## Rb2Sn2S3 (I213)
r2SCAN+rVV10 results
net magnetic moment: 0.00 μB per atom

## B1 GaN, +2% strain along [001], no Poisson relaxation
DFT (PBEsol) results
calculated band gap: 0.32 eV
experiment: unstrained GaN (wurtzite, P63mc): band gap 3.4 eV (optical)

## monoclinic InNbO4 (P2/c)
r2SCAN meta-GGA results
elastic constant (C46): -15.7 GPa

## Zr3Fe4Ge2Si2 (Immm)
r2SCAN meta-GGA results
field gradient Vzz (Fe): -4.37 ×10²¹ V/m²
field gradient's asymmetry (Fe): 0.18
field gradient Vzz (Ge): 7.91 ×10²¹ V/m²
field gradient's asymmetry (Ge): 0.34
quadrupole coupling size (Ge): 37.5 MHz
highest NQR line (Ge): 6.19 MHz

## CaFe2Br8 (C2/m)
HSE06 hybrid DFT results
sizes of the largest moments within atomic spheres (Fe): 3.90 μB
sizes of the largest moments within atomic spheres (Br): 0.18 μB

## orthorhombic TaW3S8 (Imm2), P_S (site 4 of 4), site fraction 1/16
rVV10 results
substitution energy: 1.93 eV

## rhombohedral Fr2LiCr3F12 (R-3m)
r2SCAN+U results
hole mass (in the ab plane): 12 m_e

## rhombohedral RhIr4 (R-3m), Ir-193 Mossbauer data
r2SCAN meta-GGA results
mean isomer shift against Ir metal: 0.14 mm/s